Calculated properties

Ga3NP2 (#44) by PET-OMAD-S (machine-learned potential) → lowest optical phonon frequency at Γ (imaginary shown as negative) 104.3 cm^-1, αV/3 (300 K) 5.423 ×10⁻⁶ K⁻¹, Grüneisen parameter at 300 K 0.791, Cp (300 K) 126.00 J/(mol K), third-law entropy at 298.15 K 142.92 J/(mol K)
amorphous Sb35Ge7Se58 by r2SCAN+rVV10 (remark: a learned potential made the glass) → vibrational entropy at 300 K 5.35 k_B per atom, zero point energy EZP 22.7 meV atom⁻¹
Hf3Zr3NbN8 (R-3m) by r2SCAN meta-GGA → energy above hull (E_hull) 51 meV atom⁻¹, E_coh 7.18 eV/atom, density of states at the Fermi level 0.26 per eV per atom, unenhanced Sommerfeld coefficient γ 9.3 mJ/(mol K²), crystallographic density Dx 9.17 g/cc, ΔHf (incl. SOC) -1.781 eV/atom
La2CoGe3 (#191) by r2SCAN meta-GGA → energy above hull (E_hull) 8 meV atom⁻¹, E_coh 4.78 eV/atom, density of states at the Fermi level 0.47 per eV per atom, unenhanced Sommerfeld coefficient γ 6.60 mJ/(mol K²), crystallographic density Dx 6.86 g/cc
Tb3InN (Pm-3m) by r2SCAN meta-GGA → energy above hull (E_hull) 0.0 meV atom⁻¹, density of states at the Fermi level 0.36 per eV per atom, unenhanced Sommerfeld coefficient γ 4.25 mJ/(mol K²), crystallographic density Dx 8.95 g/cc
LaTaRu (#129) by r2SCAN meta-GGA → energy above hull (E_hull) 112 meV atom⁻¹, E_coh 6.28 eV/atom, density of states at the Fermi level 1.14 per eV per atom, unenhanced Sommerfeld coefficient γ 8.07 mJ/(mol K²), crystallographic density Dx 10.08 g/cc, ΔHf (incl. SOC) -0.227 eV/atom
Sc5TaCo6 (Immm) by r2SCAN meta-GGA → energy above hull (E_hull) 0.0 meV atom⁻¹, E_coh 5.01 eV/atom, density of states at the Fermi level 0.32 per eV per atom, unenhanced Sommerfeld coefficient γ 9.1 mJ/(mol K²), crystallographic density Dx 6.89 g/cc, ΔHf (incl. SOC) -0.311 eV/atom
Hf4RhGa (#123) by PBEsol+DMFT → Sommerfeld coefficient 7.944 mJ/(mol K²)
amorphous Ca36B35Al29 oxide by r2SCAN+rVV10 (remark: a learned potential made the glass) → vibrational entropy at 300 K 1.94 k_B per atom, zero point energy EZP 94.8 meV atom⁻¹
YNiSi2 (#63) by r2SCAN, harmonic → upper bound over lower bound of the lowest forbidden phonon frequency range (DFT-r2SCAN, 1 if there is none) 1.09, zero-point energy (ZPE) calculated with r2SCAN 44.1 meV atom⁻¹, r2SCAN vibrational entropy at 298 K 102.0 J/(mol K)
Fe2CrCSn (#123), -3% uniaxial strain along [001] by PBEsol+DMFT → Sommerfeld coefficient 85.75 mJ/(mol K²)
Co2NiCu (R3m), (11-20) surface, 4.9 Å film by PBEsol+DMFT → Sommerfeld coefficient 89.40 mJ/(mol K²)
CuGaTeSe (#9) by r2SCAN+rVV10 → constant-volume heat capacity (Cv, 50 K) 36.4 J/(mol K), constant-volume heat capacity (Cv, 100 K) 69.2 J/(mol K), constant-volume heat capacity (Cv, 200 K) 90.0 J/(mol K), constant-volume heat capacity (Cv, 298 K) 95.2 J/(mol K), constant-volume heat capacity (Cv, 600 K) 98.4 J/(mol K), constant-volume heat capacity (Cv, 1000 K) 99.2 J/(mol K)
CoAl4 (#139) by PBEsol+DMFT → Sommerfeld coefficient 6.245 mJ/(mol K²)
SrHf4S8 (#166) by r2SCAN meta-GGA → energy above hull (E_hull) 0.0 meV atom⁻¹, E_coh 5.83 eV/atom, density of states at the Fermi level 0.32 per eV per atom, unenhanced Sommerfeld coefficient γ 9.8 mJ/(mol K²), crystallographic density Dx 5.44 g/cc, ΔHf (incl. SOC) -1.914 eV/atom
FeS (P63/mmc) by PBEsol+DMFT (remark: doubtful: the result may owe much to the strain of another method's geometry) → Sommerfeld coefficient 10.574 mJ/(mol K²); vs lab value: FeS (P4/nmm): Sommerfeld coefficient = 5.1 mJ/(mol K²) (at a low temperature, from the heat capacity, on a single crystal)